HgO (space group I4/m) | r2SCAN+rVV10 | volume: 18 Å^3/atom; vs expt.: HgO (Imm2): volume = 16.13 Å³/atom (diffraction)
LuZrCo2Si6 (space group Amm2) | a learned potential, Reuss's bound at 300 K, on a structure that the potential relaxed and DFT didn't | Reuss-averaged bulk modulus B_R at 300 K (ML potential): 138.2 GPa
AgPtO3 (space group Fd-3m) | r²SCAN | maximum local moment m_max: 0.20 Bohr magnetons | saturation magnetization: 0.18 T | magnitude of the spin polarisation P at the Fermi energy: 96 % | energy by which FM order is favored over the best competing order: 12.3 meV per magnetic atom
SrPdH (space group P4/mmm) | r²SCAN | total magnetic moment per atom: 0.0 Bohr magnetons per atom
KLiMnO2 (space group C2/m) | r²SCAN | mass density: 3.34 g/cm3 | signed distance to the hull of all other phases (positive above): 3 meV per atom | energy of cohesion: 4.08 eV atom⁻¹
In2AlP3 (space group P-3m1) | WC+SOC | density of electronic states g(E) within roughly 0.2 eV on either side of the Fermi level: 0.460 states/eV per atom
rock salt HfC (space group Fm-3m) | LDA | volume: 12 Å^3/atom
LiSr2Mg2As3 (space group P63/mmc) | r2SCAN+rVV10 | total magnetic moment per atom: 0.0 Bohr magnetons per atom
CdGeP2 (space group P-4m2) | r²SCAN | mass density: 4.56 g/cm3 | signed distance to the hull of all other phases (positive above): 77 meV per atom | energy of cohesion: 3.02 eV atom⁻¹; vs expt.: CdGeP2 (chalcopyrite, I-42d): density = 4.48 g/cm³
Pb2OS (space group C2/c) | r2SCAN+rVV10 | volume: 22 Å^3/atom
CaCu2S2 (space group P-3m1) | PBEsol, with HSE06's band energies | acoustic-phonon resistivity share ρ_ac/ρ for electrons (nearest 5%): 0.0 % | electron mobility perpendicular to the c axis in a tetragonal, trigonal or hexagonal crystal: 300 cm2/V·s
Li2MgSn (space group Fm-3m) | GGA-PBEsol | room-temperature resistivity: 18 μΩ-cm
Pt3Ga5As (space group I-4m2), wavelength: 633, thickness: 10 | PBEsol, for the best-conducting or the mean polarisation | lowest plasmon energy (best-conducting or mean polarization): 14.76 eV
SnS2 (space group I-4) | r²SCAN | E_f: -0.4 eV atom⁻¹; vs expt.: SnS2 (P-3m1): formation enthalpy = -153.6 kJ/mol (298 K)
VReCl6 (space group Fm-3m) | r2SCAN+rVV10 | mass density: 3.39 g/cm3 | signed distance to the hull of all other phases (positive above): 298 meV per atom | energy of cohesion: 3.60 eV atom⁻¹
CsCuCl3 (space group Pm-3m) | r2SCAN+rVV10 | modulus of rigidity: 24 GPa | Young's modulus E: 62 GPa
alpha-Sc, [0001] axis strained by -4.5%, remaining dimensions unchanged | GGA-PBEsol | softest optical mode frequency at q = 0 (negative if unstable): 149.3 cm-1 | phonon-limited basal-plane resistivity at 300 K: 53.06 μΩ-cm | phonon resistivity ρ_ph parallel to c at T = 300 K: 19.43 μΩ-cm | electron-phonon interaction constant lambda: 0.486 | electronic MFP λ_e (T = 300 K): 2.666 nm; vs expt.: unstrained Sc (hcp, P63/mmc): resistivity = 30 μΩ cm (along c, 298 K); unstrained Sc (α, hcp (A3), P63/mmc): resistivity = 64.2 μΩ cm (in the basal plane, 298 K)
RhAgCu2 (space group P4/mmm) | GGA-PBEsol | E_f: 0.1 eV atom⁻¹
YPO4 (space group I-42m), temperature: 600 | Boltzmann equation in PET-MAD, on a structure that the potential relaxed and DFT didn't | MLIP-BTE ⟨κ_lat⟩ at 600 K: 6.01 W/m-K | largest eigenvalue of the κ_l tensor at 600 K (MLIP + BTE): 7.47 W/m-K | lattice contribution to the thermal conductivity at 600 K, minimized over direction (Boltzmann equation, ML interatomic potential): 5.28 W/m-K | ratio of largest to smallest principal lattice thermal conductivity at 600 K from the phonon Boltzmann equation with a machine-learnt potential: 1.42 | directionally averaged lattice thermal conductivity κ_L of the isotopically pure crystal at 600 K from the phonon BTE with an ML potential: 6.02 W/m-K | average phonon linewidth-to-frequency ratio at 600 K from the Boltzmann transport equation with a machine-learned interatomic potential: 2.4 %
cubic InP (space group F-43m), under uniaxial strain of +1% in the [111] direction | HSE | calculated minimum direct band gap: 1.267 eV; vs expt.: unstrained InP (zincblende, F-43m): band gap = 1.41 eV (0 K)
TiSiC2 (space group R3m) | WC | volume: 12 Å^3/atom
NbIr3B2 (space group P6/mmm) | GGA-PBE | total magnetic moment per atom: 0.0 Bohr magnetons per atom
MgZnNF (space group P-6m2), (0001)-plane biaxial strain: -3% | HSE | calculated electronic band gap: 0.9 eV
K3OI (space group Pm-3m) | GGA-PBE | mass density: 2.78 g/cm3 | signed distance to the hull of all other phases (positive above): -8 meV per atom | energy of cohesion: 2.66 eV atom⁻¹
HgInO2 (space group P63/mmc) | GGA-PBEsol | density of electronic states g(E) within roughly 0.2 eV on either side of the Fermi level: 0.398 states/eV per atom
CaMgZr2N4 (space group I-4m2) | HSE | calculated electronic band gap: 1.2 eV
InReO4 (space group I41/a) | r2SCAN+rVV10 | mass density: 6.05 g/cm3 | signed distance to the hull of all other phases (positive above): 233 meV per atom | energy of cohesion: 5.25 eV atom⁻¹
Li2AuGe (space group F-43m) | GGA-PBEsol | C44: 66.56 GPa | polycrystalline Poisson's ratio ν (Hill average): 0.287
V2HO (space group R-3m) | r²SCAN | total magnetic moment per atom: 0.0 Bohr magnetons per atom
Cs2NiO3 (space group C2/m) | r2SCAN+U | mass density: 4.71 g/cm3 | signed distance to the hull of all other phases (positive above): 52 meV per atom
NaLi3Pd2H6 (space group Pmm2) | r²SCAN | total magnetic moment per atom: 0.0 Bohr magnetons per atom
CdTe (space group P4/nmm) | GGA-PBE | calculated electronic band gap: 0.9 eV; vs expt.: CdTe (phase not stated): band gap = 1.5 eV (unstressed)